We ran r2SCAN shifted to the HSE06 gap on monoclinic Zr(AsO₄)F [C2/m] and found that its RI (long-wavelength limit) is 1.80, its high-frequency relative permittivity is 3.25, its index of refraction at 589 nm is 1.83, its long-wavelength refractive-index anisotropy is 0.062, its Δn at 589 nm is 0.065 and its V_d is 47. We ran r2SCAN+rVV10 shifted to the HSE06 gap on monoclinic LaAgSe₂ [Pm] and found that its RI (long-wavelength limit) is 2.93, its high-frequency relative permittivity is 8.56, its index of refraction at 589 nm is 3.33, its long-wavelength refractive-index anisotropy is 0.111, its Δn at 589 nm is 0.216 and its E_onset (direct absorption, α = 1/μm) is 1.50 eV. We ran r2SCAN shifted to the HSE06 gap on triclinic Bi₇Nb₃O₁₈ [P1] and found that its RI (long-wavelength limit) is 2.36, its high-frequency relative permittivity is 5.59, its index of refraction at 589 nm is 2.46, its long-wavelength refractive-index anisotropy is 0.073, its Δn at 589 nm is 0.080 and its V_d is 19. When rhombohedral Tl₄La₃YS₈ [R3̄m] is calculated with r2SCAN+rVV10 shifted to the HSE06 gap, the RI (long-wavelength limit) is 2.55, the high-frequency relative permittivity is 6.51, the index of refraction at 589 nm is 2.74, the long-wavelength refractive-index anisotropy is 0.024, the Δn at 589 nm is 0.032 and the E_onset (direct absorption, α = 1/μm) is 3.15 eV. When orthorhombic RbNbV₂O₈ [Pnma] is calculated with r2SCAN shifted to the HSE06 gap, the RI (long-wavelength limit) is 2.04, the high-frequency relative permittivity is 4.16, the index of refraction at 589 nm is 2.12, the long-wavelength refractive-index anisotropy is 0.022, the Δn at 589 nm is 0.016 and the V_d is 18. When CsCuTeBr6 [C2] is calculated with r2SCAN+rVV10 shifted to the HSE06 gap, the RI (long-wavelength limit) is 2.21, the high-frequency relative permittivity is 4.89, the index of refraction at 589 nm is 2.61, the long-wavelength refractive-index anisotropy is 0.149, the Δn at 589 nm is 0.552 and the E_onset (direct absorption, α = 1/μm) is 2.26 eV. We ran r2SCAN shifted to the HSE06 gap + spin-orbit coupling on RbBiBeS3 [P21/m] and found that its RI (long-wavelength limit) is 2.46, its high-frequency relative permittivity is 6.07, its index of refraction at 589 nm is 2.82, its long-wavelength refractive-index anisotropy is 0.322, its Δn at 589 nm is 0.595 and its E_onset (direct absorption, α = 1/μm) is 2.26 eV. When NaMnBr2Cl [Cmcm] is calculated with r2SCAN+U+rVV10 shifted to the HSE06 gap, the RI (long-wavelength limit) is 1.87, the high-frequency relative permittivity is 3.48, the index of refraction at 589 nm is 1.91, the long-wavelength refractive-index anisotropy is 0.045, the Δn at 589 nm is 0.050 and the V_d is 31. When triclinic C₁₁H₁₈N₂Sn [P1̄] is calculated with r2SCAN+rVV10 shifted to the HSE06 gap, the RI (long-wavelength limit) is 1.78, the high-frequency relative permittivity is 3.15, the index of refraction at 589 nm is 1.83, the long-wavelength refractive-index anisotropy is 0.262, the Δn at 589 nm is 0.311 and the V_d is 20. When cubic ZrIrZnAl [F4̄3m] is calculated with r2SCAN shifted to the HSE06 gap, the RI (long-wavelength limit) is 4.83, the high-frequency relative permittivity is 23.3, the index of refraction at 589 nm is 4.97, the E_onset (direct absorption, α = 1/μm) is 1.37 eV, the computed absorption onset relative to the band gap is 1.00 eV and the E_onset (direct absorption, α = 10/μm) is 1.45 eV. When trigonal CsRbHgF₆ [P3m1] is calculated with r2SCAN shifted to the HSE06 gap, the RI (long-wavelength limit) is 1.78, the high-frequency relative permittivity is 3.17, the index of refraction at 589 nm is 1.90, the long-wavelength refractive-index anisotropy is 0.085, the Δn at 589 nm is 0.136 and the E_onset (direct absorption, α = 1/μm) is 2.59 eV. When monoclinic scandium tungstate (Sc₂W₃O₁₂) [P2/c] is calculated with r2SCAN shifted to the HSE06 gap, the RI (long-wavelength limit) is 2.17, the high-frequency relative permittivity is 4.71, the index of refraction at 589 nm is 2.23, the long-wavelength refractive-index anisotropy is 0.115, the Δn at 589 nm is 0.127 and the V_d is 27. When rhombohedral C₆H₁₂PON₃ [R3m] is calculated with r2SCAN+rVV10 shifted to the HSE06 gap, the RI (long-wavelength limit) is 1.70, the high-frequency relative permittivity is 2.89, the index of refraction at 589 nm is 1.72, the long-wavelength refractive-index anisotropy is 0.066, the Δn at 589 nm is 0.069 and the V_d is 59. We ran r2SCAN+U shifted to the HSE06 gap on orthorhombic cobalt(II) fluoride (CoF₂) [Pbcn] and found that its RI (long-wavelength limit) is 1.55, its high-frequency relative permittivity is 2.39, its index of refraction at 589 nm is 1.56, its long-wavelength refractive-index anisotropy is 0.029, its Δn at 589 nm is 0.030 and its V_d is 67. Experimentally, CoF2 (P42/mnm) has a refractive index of 1.547 (at 589 nm, along c). Experimentally, CoF2 (rutile, P42/mnm) has an electronic permittivity of 2.25 (single crystal, in the basal plane, 300 K, infrared reflectivity). We ran r2SCAN shifted to the HSE06 gap + spin-orbit coupling on CsPb(CO3)F [P-6m2] and found that its RI (long-wavelength limit) is 1.82, its high-frequency relative permittivity is 3.30, its index of refraction at 589 nm is 1.87, its long-wavelength refractive-index anisotropy is 0.128, its Δn at 589 nm is 0.139 and its V_d is 23. We ran r2SCAN+rVV10 shifted to the HSE06 gap on tetragonal K₂PdAt₄ [P4/mmm] and found that its RI (long-wavelength limit) is 2.17, its high-frequency relative permittivity is 4.71, its index of refraction at 589 nm is 2.53, its long-wavelength refractive-index anisotropy is 0.478, its Δn at 589 nm is 0.901 and its E_onset (direct absorption, α = 1/μm) is 2.29 eV.